{"compound": "POBr", "space_group": "P4/nmm, tetragonal", "method": "r2SCAN+D3(BJ)", "calculated bandgap [eV]": 1.00}
{"compound": "MoNbSe4", "space_group": "R3m, rhombohedral", "system": "pressure: 4 GPa", "method": "r2SCAN+D3(BJ)", "calculated bandgap [eV]": 0.00}
{"compound": "CoTe2", "space_group": "C2/m", "system": "(110) surface, 10.0 Å film", "method": "r2SCAN+rVV10", "calculated bandgap [eV]": 0.00, "measured": "bulk CoTe2 (Pnnm): band gap = 0 eV (a metal, no gap)"}
{"compound": "CuTlF3(100) surface", "space_group": "I4/mcm, tetragonal", "system": "slab thickness = 11.9 Å", "method": "r2SCAN+rVV10+SOC", "calculated bandgap [eV]": 0.00}
{"compound": "Ca2Si5N8", "space_group": "Cc, monoclinic", "method": "HSE06", "calculated bandgap [eV]": 4.67, "measured": "band gap = 4.96 eV (monoclinic, powder, diffuse reflection spectroscopy)"}
{"compound": "Ag6VCl8", "space_group": "Fm-3m", "method": "HSE06", "calculated bandgap [eV]": 2.22}
{"compound": "Hg5MgS2Te4", "space_group": "P3m1, trigonal", "system": "+2.4% biaxial strain parallel to (0001), zero out-of-plane strain", "method": "PBEsol+D3", "calculated bandgap [eV]": 0.00}
{"compound": "double perovskite Ba2YSbO6", "space_group": "Fm-3m", "method": "G0W0 with spin-orbit coupling", "calculated bandgap [eV]": 6.35}
{"compound": "NiI3", "space_group": "C2/m, monoclinic", "method": "r2SCAN+U+rVV10", "calculated bandgap [eV]": 0.00}
{"compound": "BaW2TeO9", "space_group": "P21", "method": "HSE06", "calculated bandgap [eV]": 4.63}
{"compound": "MoNbSeTe3", "space_group": "P3m1, trigonal", "system": "ε_biax = +3% in the (0001) plane", "method": "N12-SX", "calculated bandgap [eV]": 0.00}
{"compound": "LuSc3In2F14", "space_group": "Imm2", "method": "r²SCAN", "calculated bandgap [eV]": 4.11}
{"compound": "RuS2O8", "space_group": "C2/m, monoclinic", "method": "HSE06", "calculated bandgap [eV]": 2.79}
{"compound": "IrTiGe", "space_group": "Pnma, orthorhombic", "method": "HSE06", "calculated bandgap [eV]": 0.00, "measured": "band gap = 0 eV (a metal, no gap)"}
{"compound": "CaSrNI", "space_group": "P-6m2, hexagonal", "method": "HSEsol", "calculated bandgap [eV]": 2.96}
{"compound": "GaCuSr2O3S", "space_group": "P4/nmm, tetragonal", "system": "strained +1.8% in shear between [001] and [110]", "method": "r2SCANh", "calculated bandgap [eV]": 1.90, "measured": "unstrained GaCuSr2O3S (P4/nmm): band gap = 2.43 eV (powder, diffuse reflectance)"}
{"compound": "HfYGe", "space_group": "I4/mmm, tetragonal", "method": "PBEsol", "calculated bandgap [eV]": 0.00}
{"compound": "C10H16F6N10O2Si", "space_group": "P-1, triclinic", "method": "HSE06", "calculated bandgap [eV]": 4.53}
{"compound": "GaAg2BO4", "space_group": "I-4, tetragonal", "system": "+1.5% biaxial strain parallel to (001), zero out-of-plane strain", "method": "HSE06", "calculated bandgap [eV]": 2.02}
{"compound": "Al3B2As5(100) surface", "space_group": "I-4m2, tetragonal", "system": "slab thickness = 3.7 Å", "method": "HSE06", "calculated bandgap [eV]": 2.07}
{"compound": "KAgC2", "space_group": "P4/mmm", "method": "HSE06", "calculated bandgap [eV]": 3.35}
{"compound": "CoTi2N", "space_group": "Cmcm, orthorhombic", "method": "HSE06", "calculated bandgap [eV]": 0.00}
{"compound": "CHI3", "space_group": "P63, hexagonal", "system": "pressure: 8 GPa", "method": "GLLB-SC", "calculated bandgap [eV]": 2.03}
{"compound": "Sn4Ag3Te8", "space_group": "C2/m, monoclinic", "method": "r2SCAN+rVV10", "calculated bandgap [eV]": 0.00}